Computed values

UIBr6 [C2/m]
functional: r2SCAN+rVV10
abs(m$_{spin}$) on U (SOC): 1.09 μB
total spin moment M$_{spin}$ with spin–orbit coupling (SOC): 0.94 μB per formula unit

BeO(0001)A on Mg$_2$PN$_3$(100)
functional: r2SCAN+rVV10 with HSE06 band edges
valence band offset ΔE$_v$ (positive if lower in Mg$_2$PN$_3$): -3.56 eV
conduction band offset ΔE$_c$ (positive if lower in Mg$_2$PN$_3$): 0.883 eV

Fe2 Zr13 [P-1]
functional: DFT (r2SCAN)
shear modulus μ: 35.5 GPa
elastic modulus (E): 94.4 GPa
Poisson ratio (ν): 0.33
crystal density: 6.67 g/cc
bulk modulus −V(∂P/∂V): 92.0 GPa
universal anisotropy factor A$_U$: 0.16

C$_{14}$H$_{16}$N$_2$OS [P2$_1$]
functional: r2SCAN+rVV10
size of the S NMR quadrupolar coupling C$_Q$: 25.3 MHz
max. NQR freq. (S): 13.0 MHz

BaTi2O5 [Pnma]
functional: DFT (r2SCAN)
cell volume per atom: 14 Å3/atom
measured: BaTi2O5 (C2): volume = 12.70 Å³/atom (293 K, diffraction)

La3Pt2Al4 [C2/m]
functional: DFT (r2SCAN)
DOS at E$_F$: 0.75 per eV per atom

Ni3 Se4 V1 [P-42m]
functional: DFT-PBEsol
formation energy per atom: -0.4 eV per atom

Nb4W2Mo3 [P-3m1], Zr substituting for Nb (14-fold site), 1 in 16
functional: r2SCAN+D3(BJ)-ATM
substitutional energy: 0.5 eV

4H-SiC–a-Mg$_2$Ta$_2$O$_7$ interface
functional: r2SCAN with hybrid band edges
remark: a learned potential made the glass; this method failed a lab check: barrier for electrons
conduction band offset ΔE$_c$ (positive if lower in 4H-SiC): 0.612 eV

Ga1 Na1 Se4 Zn2 [I-4]
functional: r2SCAN+rVV10
incompressibility: 54 GPa

Au6 Rh1 Sc2 [C2/m]
functional: DFT (r2SCAN)
Sc 3d contribution to N(E$_F$) in states per eV per Sc atom: 0.48
Rh 4d contribution to N(E$_F$) in states per eV per Rh atom: 0.37
Au 5d contribution to N(E$_F$) in states per eV per Au atom: 0.058

Ba2 F1 H1 I2 [P-4m2], at 600 K
functional: r2SCAN+rVV10
cutoff frequency for 50% of the phonon heat transport: 48 1/cm
cutoff frequency for 90% of the phonon heat transport: 84 1/cm

Ba1 O4 Tb2 [Pnma]
functional: DFT (r2SCAN)
remark: 4f levels left out
pressure derivative of the band gap: 2.2 meV/GPa
calculated slope of E$_g$ versus the natural logarithm of volume: -0.27 eV
calculated hydrostatic deformation potential of the lowest direct gap (dE/d ln V): -0.27 eV
bulk modulus −V(∂P/∂V): 123 GPa

(001)-oriented Cu1 In1 Si1 Te4 surface [I-4], terminated by 2 Te, with CuIn beneath, from the bulk band edges
functional: hybrid DFT (HSE06)
conduction band minimum below the vacuum level: 3.7 eV

Hf–Si–N–O glass (18.2 at.% Hf, 18.2 at.% Si, 18.2 at.% N and 45.5 at.% O), Mn$_{Si}$ defect, mean over sites
functional: hybrid DFT (HSE06)
remark: this method missed its lab check in oxides; a learned potential made the glass; only 1 of 6 sites gave a value
vertical transition level (0 → +1) relative to the valence band maximum: -0.24 eV
unrelaxed charge transition level, energy below E$_{CBM}$, 0 → +1 in the 0 geometry: 4.51 eV

Al1 In1 Se4 Zn1 [I-4]
functional: r2SCAN+rVV10 and r2SCAN
Froehlich coupling parameter of the electron polaron: 0.513
e⁻ polaron binding energy: 15 meV
effective mass of the electron polaron: 0.20 mₑ
Frohlich coupling strength for holes: 0.970
hole-polaron binding energy E$_b$: 28 meV
effective mass of the hole polaron: 0.82 mₑ

Al1 In3 Sb4 [P-43m]
functional: DFT (r2SCAN)
non-SOC r2SCAN band gap: 0.61 eV

polar orthorhombic hafnia, migration of the F interstitial, singly negative
functional: DFT (r2SCAN)
remark: this method missed its lab check
E$_m$ along [1 0 0]: 0.84 eV

ZrCrGe [P-62m]
functional: PET-OMat-S (machine-learned potential)
formation energy per atom: -0.5 eV per atom

Ag8 F48 Mn7 Po1 [P1]
functional: DFT (r2SCAN)
largest atomic magnetic moment: 2.40 μB
μ_0M_s: 0.00 T

BaSr2Fe2O6 [I4/mmm]
functional: r2SCAN+U
valence-band separation E$_{v1}$ − E$_{v2}$ within the VBM spin channel: 0.00 eV

Ag5 Hf1 [P4/mmm]
functional: DFT (LDA)
DOS within ~0.4 eV of E$_F$: 0.506 states/eV per atom

Ca3 Ir3 Mg1 [Cmcm]
functional: DFT (r2SCAN)
electric field gradient V$_{zz}$ at Mg: -4.20 ×10²¹ V/m²
asymmetry parameter of the electric field gradient at Mg: 0.48
size of the Mg NMR quadrupolar coupling C$_Q$: 20.2 MHz
max. NQR freq. (Mg): 5.83 MHz

Ba1 Mo2 O12 P2 [P2$_1$/c], valence-band holes
functional: r2SCAN + SOC
remark: The holes are so heavy that they may hop rather than move in bands, which the calculation assumes
thermopower at 300 K for a doping level of 1e+18 cm⁻³: 774 μV K⁻¹
thermopower at 300 K for a doping level of 1e+19 cm⁻³: 575 μV K⁻¹
thermopower at 300 K for a doping level of 1e+20 cm⁻³: 377 μV K⁻¹
thermopower at 300 K for a doping level of 1e+21 cm⁻³: 178 μV K⁻¹